DFT results

compound & symmetry & functional & estimated Ce³⁺ 5d→4f emission energy [eV] \\
\hline
La$_{2}$Hf$_{2}$O$_{7}$ pyrochlore & - & an estimate of Ce³⁺'s light (r2SCAN+U ΔSCF and a learned potential's force constants, scaled to measurement) & 3.27 \\
LaMgBePN$_{4}$ & P3$_{1}$ & an estimate of Ce³⁺'s light (r2SCAN+U ΔSCF and a learned potential's force constants, scaled to measurement) & 1.94 \\
NaLiCa2Lu2Si2O8F4 & P21 & an estimate of Ce³⁺'s light (PBEsol ΔSCF and a learned potential's force constants, scaled to measurement) & 3.51 \\
LiBaAl$_{3}$N$_{4}$ & Cm & an estimate of Ce³⁺'s light (PBEsol ΔSCF and a learned potential's force constants, scaled to measurement) & 2.21 \\